DFT results

ordered Ta<sub>0.4</sub>Nb<sub>0.6</sub>C (P-6m2), lattice fixed to that of Ta<sub>2</sub>Nb<sub>3</sub>N<sub>5</sub> by r2SCAN meta-GGA → DOS near E<sub>F</sub> (about ±0.2 eV) 0.677 states/eV per atom
tetragonal cesium superoxide by DFT (PBEsol) → DOS near E<sub>F</sub> (about ±0.2 eV) 2.098 states/eV per atom, mean carrier speed at the Fermi energy 0.981 10⁵ m/s, C11 32.47 GPa, C12 25.62 GPa, C13 5.43 GPa, C33 69.00 GPa
epsilon-zirconium dihydride (I4/mmm), P = 4 GPa by DFT (PBE) → DOS near E<sub>F</sub> (about ±0.2 eV) 0.193 states/eV per atom, mean carrier speed at the Fermi energy 4.548 10⁵ m/s, direction-averaged ω<sub>p</sub> 3.756 eV, Drude ħω_p (ab-plane component) 3.697 eV, ω<sub>p</sub> ∥ c 3.870 eV, bulk resistivity × MFP, directional mean 19.19 10⁻¹⁶ Ω m²
rock-salt HfN (Fm-3m), at 3 GPa by DFT (PBE) → DOS near E<sub>F</sub> (about ±0.2 eV) 0.308 states/eV per atom, mean carrier speed at the Fermi energy 10.75 10⁵ m/s, direction-averaged ω<sub>p</sub> 9.227 eV, bulk resistivity × MFP, directional mean 6.561 10⁻¹⁶ Ω m² [observed: HfN (Fm-3m): plasma energy = 8.09 eV (film, 295 K, Drude-Lorentz fit to published optical spectra)]
bcc rubidium by WC → DOS near E<sub>F</sub> (about ±0.2 eV) 0.767 states/eV per atom, mean carrier speed at the Fermi energy 7.969 10⁵ m/s, Hill shear modulus 2.96 GPa, aggregate Young's modulus Y (VRH) 7.78 GPa, C11 9.30 GPa, C12 5.77 GPa [observed: shear modulus = 0.91 GPa (bcc, 298 K), Young's modulus = 2.35 GPa (bcc, 300 K, annealed), C11 = 2.96 GPa (cubic, single crystal, 170 K), C12 = 2.44 GPa (single crystal, 298 K)]
VNbCN (R3m), lattice fixed to that of TiNbCN by DFT (PBEsol) → DOS near E<sub>F</sub> (about ±0.2 eV) 0.445 states/eV per atom, mean carrier speed at the Fermi energy 4.451 10⁵ m/s, direction-averaged ω<sub>p</sub> 4.986 eV, Drude ħω_p (ab-plane component) 5.554 eV, ω<sub>p</sub> ∥ c 3.587 eV, bulk resistivity × MFP, directional mean 9.640 10⁻¹⁶ Ω m²
TaW<sub>2</sub> (I4/mmm) by DFT-LDA → DOS near E<sub>F</sub> (about ±0.2 eV) 0.378 states/eV per atom, mean carrier speed at the Fermi energy 8.550 10⁵ m/s, Hill shear modulus 134.6 GPa, aggregate Young's modulus Y (VRH) 350.7 GPa, C11 504.0 GPa, C12 194.3 GPa
rock-salt lanthanum antimonide by DFT (PBEsol) → DOS near E<sub>F</sub> (about ±0.2 eV) 0.153 states/eV per atom, mean carrier speed at the Fermi energy 5.040 10⁵ m/s